We ran r2SCAN on CaHf₂TiN₄ (Imma, orthorhombic) and found that its formation energy per atom is -1.78 eV atom⁻¹.
When Sr₄N₂HI (R-3m, rhombohedral) is calculated with PBEsol, the formation energy per atom is -0.96 eV atom⁻¹.
When Rb₂MnTiS₄ (Fddd, orthorhombic) is calculated with r²SCAN+rVV10, the formation energy per atom is -1.46 eV atom⁻¹.
We ran r²SCAN+rVV10 on Th2CSe (R-3m) and found that its formation energy per atom is -1.28 eV atom⁻¹.
We ran r2SCAN on Na₂LaAcO₂N₂H₂ (C2/m, monoclinic) and found that its formation energy per atom is -1.55 eV atom⁻¹.
When CaYO4 (Cm) is calculated with LDA (remark: doubtful: it includes the strain energy of another functional's geometry), the formation energy per atom is -2.79 eV atom⁻¹.
We ran r2SCAN on Li₅RuO₆ (C2/m, monoclinic) and found that its formation energy per atom is -1.72 eV atom⁻¹.
When Ag3Sb (Pmmn) is calculated with r2SCAN, the formation energy per atom is 0.05 eV atom⁻¹. Experimentally, it has a formation enthalpy of 0.841 kJ/mol (extrapolated from 350–500 K, at 298 K, by a solid-state galvanic cell).
When PuBr₃·6H₂O (P2/c, monoclinic) is calculated with r²SCAN+rVV10, the formation energy per atom is -1.26 eV atom⁻¹.
When C₁₃H₂₀O₄ (C2, monoclinic) is calculated with r²SCAN+rVV10, the formation energy per atom is -0.33 eV atom⁻¹.
We ran r2SCAN on gaspéite (NiCO₃) and found that its formation energy per atom is -1.41 eV atom⁻¹. In the lab, NiCO3 (R-3c) shows a formation enthalpy of -680 kJ/mol (298 K).
When TaNbVN₃ (Cm, monoclinic) is calculated with r2SCAN, the formation energy per atom is -1.31 eV atom⁻¹.
We ran r²SCAN+rVV10 on a random solid solution of Ga₀.₆₃₃Mn₀.₃₆₇Sb (F-43m, cubic) and found that its formation energy per atom is -0.06 eV atom⁻¹.
We ran r²SCAN+U on La₃YCu₂₈O₄₈ (Fm-3, cubic) and found that its formation energy per atom is -0.98 eV atom⁻¹.
When LaAuGa₂Al₄ (P4/mmm, tetragonal) is calculated with HSE06 (remark: doubtful: it includes the strain energy of another functional's geometry), the formation energy per atom is -0.54 eV atom⁻¹.
We ran r2SCAN on Th₂NiSi₃ (P-6m2, hexagonal) and found that its formation energy per atom is -0.81 eV atom⁻¹.